DFT results

Er2PbC (P63/mmc) / r²SCAN / shear elastic modulus 53 GPa / E 133 GPa
La6In2N (Fm-3m) / r²SCAN / shear elastic modulus 29.1 GPa / E 71.0 GPa / Poisson's ratio (μ) 0.22 / mass density 6.54 g/cm^3 / inverse volume compressibility 42.1 GPa / universal anisotropy index A^U 0.00
B2InY2 (P-6m2) / r²SCAN / shear elastic modulus 47 GPa / E 121 GPa
SSe2 (P2_1) / r2SCAN+rVV10 / shear elastic modulus 9.6 GPa / E 24.2 GPa / Poisson's ratio (μ) 0.26 / mass density 3.93 g/cm^3 / inverse volume compressibility 12.9 GPa / universal anisotropy index A^U 3.2
Al8CrRh2 (Immm) / r²SCAN / shear elastic modulus 81.5 GPa / E 202 GPa / Poisson's ratio (μ) 0.24 / mass density 4.86 g/cm^3 / inverse volume compressibility 127 GPa / universal anisotropy index A^U 0.68
ferroelectric barium aluminate / r²SCAN / shear elastic modulus 41.8 GPa / E 109 GPa / Poisson's ratio (μ) 0.30 / mass density 4.07 g/cm^3 / inverse volume compressibility 91.9 GPa / universal anisotropy index A^U 0.02
K2TiTaS4 (P63/mmc) / r²SCAN / shear elastic modulus 45 GPa / E 111 GPa
DyP5 (P21/m) / r²SCAN / shear elastic modulus 47.0 GPa / E 116 GPa / Poisson's ratio (μ) 0.23 / mass density 4.32 g/cm^3 / inverse volume compressibility 68.7 GPa / universal anisotropy index A^U 0.40
CoRuSc6 (I4/mmm) / r²SCAN / shear elastic modulus 38.7 GPa / E 98.8 GPa / Poisson's ratio (μ) 0.28 / mass density 4.30 g/cm^3 / inverse volume compressibility 72.7 GPa / universal anisotropy index A^U 0.49
CuO (P42/mmc) / r²SCAN / shear elastic modulus 29.5 GPa / E 83.5 GPa / Poisson's ratio (μ) 0.42 / mass density 6.14 g/cm^3 / inverse volume compressibility 159 GPa / universal anisotropy index A^U 15 [lab value: CuO (C2/c): shear modulus = 47 GPa (polycrystal, measured elastic data extrapolated to full density), Young's modulus = 125 GPa (polycrystal, measured elastic data extrapolated to full density), Poisson's ratio = 0.31 (polycrystal, measured elastic data extrapolated to full density); CuO (monoclinic, C2/c): density = 6.45 g/cm³ (293 K)]
TaCu4Zn5 (P4/mmm) / r²SCAN / shear elastic modulus 61.0 GPa / E 160 GPa / Poisson's ratio (μ) 0.31 / mass density 9.67 g/cm^3 / inverse volume compressibility 143 GPa / universal anisotropy index A^U 2.1
Nb5Ta6 (C2/m) / r²SCAN / shear elastic modulus 50.3 GPa / E 139 GPa / Poisson's ratio (μ) 0.38 / mass density 13 g/cm^3 / inverse volume compressibility 190 GPa / universal anisotropy index A^U 0.14
tin(IV) fluoride (SnF4) (I4/mmm) / r2SCAN+rVV10 / shear elastic modulus 44.7 GPa / E 108 GPa / Poisson's ratio (μ) 0.21 / mass density 5.11 g/cm^3 / inverse volume compressibility 45.4 GPa / universal anisotropy index A^U 5.7 [lab value: density = 4.78 g/cm³ (tetragonal, 298 K)]
GaPt2Sc4 (R-3m) / r²SCAN / shear elastic modulus 39.6 GPa / E 106 GPa / Poisson's ratio (μ) 0.34 / mass density 7.67 g/cm^3 / inverse volume compressibility 107 GPa / universal anisotropy index A^U 0.25
trirutile O6Ta2V / r²SCAN / shear elastic modulus 95 GPa / E 247 GPa
Al5Bi3O12 (Ia-3d) / r²SCAN / shear elastic modulus 87.6 GPa / E 225 GPa / Poisson's ratio (μ) 0.28 / mass density 6.86 g/cm^3 / inverse volume compressibility 174 GPa / universal anisotropy index A^U 0.02
copper chromium diselenide (CuCrSe2) (R3m) / r²SCAN / shear elastic modulus 36.8 GPa / E 96.2 GPa / Poisson's ratio (μ) 0.31 / mass density 5.95 g/cm^3 / inverse volume compressibility 82.3 GPa / universal anisotropy index A^U 0.31
AgAu7Sb2Sn2 (I4/mmm) / r²SCAN / shear elastic modulus 18.5 GPa / E 51.7 GPa / Poisson's ratio (μ) 0.39 / mass density 12 g/cm^3 / inverse volume compressibility 80.2 GPa / universal anisotropy index A^U 0.82
GdSb2Th (R-3m) / r2SCAN+rVV10 / shear elastic modulus 40 GPa / E 101 GPa
TcTi3Zn (I4mm) / r²SCAN / shear elastic modulus 61.6 GPa / E 162 GPa
CaO12Sr3Ti4 (Pm) / GGA-PBEsol / shear elastic modulus 83 GPa / E 212 GPa
Co2Ir (C2/m) / r²SCAN / shear elastic modulus 108 GPa / E 281 GPa / Poisson's ratio (μ) 0.30 / mass density 13.9 g/cm^3 / inverse volume compressibility 232 GPa / universal anisotropy index A^U 0.87
N6OP4 (Pnnm) / r²SCAN / shear elastic modulus 75.9 GPa / E 198 GPa / Poisson's ratio (μ) 0.30 / mass density 2.59 g/cm^3 / inverse volume compressibility 158 GPa / universal anisotropy index A^U 0.73
W3ZnZr (P4/nmm) / r²SCAN / shear elastic modulus 91 GPa / E 236 GPa
CdTe2Zn (I-42d) / r2SCAN+rVV10 / shear elastic modulus 18.5 GPa / E 49.2 GPa / Poisson's ratio (μ) 0.33 / mass density 5.77 g/cm^3 / inverse volume compressibility 47.2 GPa / universal anisotropy index A^U 0.82
MgMnAsO6 (P-31c) / r2SCAN+U / shear elastic modulus 69.6 GPa / E 181 GPa / Poisson's ratio (μ) 0.30 / mass density 4.66 g/cm^3 / inverse volume compressibility 139 GPa / universal anisotropy index A^U 0.85
I3KSr (R3c) / r²SCAN / shear elastic modulus 5 GPa / E 13 GPa
Mg2NSn (P6_3/mmc) / r²SCAN / shear elastic modulus 27.7 GPa / E 73.8 GPa / Poisson's ratio (μ) 0.33 / mass density 4.46 g/cm^3 / inverse volume compressibility 70.3 GPa / universal anisotropy index A^U 6.8
GaSe4Y5 (I4/m) / r²SCAN / shear elastic modulus 47.6 GPa / E 118 GPa / Poisson's ratio (μ) 0.24 / mass density 5.64 g/cm^3 / inverse volume compressibility 75.2 GPa / universal anisotropy index A^U 0.95
Zr4Tc7Ge6 (Im-3m) / r²SCAN / shear elastic modulus 68 GPa / E 182 GPa
cubic strontium cobaltite / r²SCAN / shear elastic modulus 76 GPa / E 196 GPa
CGeNTi3 (P-3m1) / r²SCAN / shear elastic modulus 131 GPa / E 321 GPa / Poisson's ratio (μ) 0.23 / mass density 5.62 g/cm^3 / inverse volume compressibility 197 GPa / universal anisotropy index A^U 0.07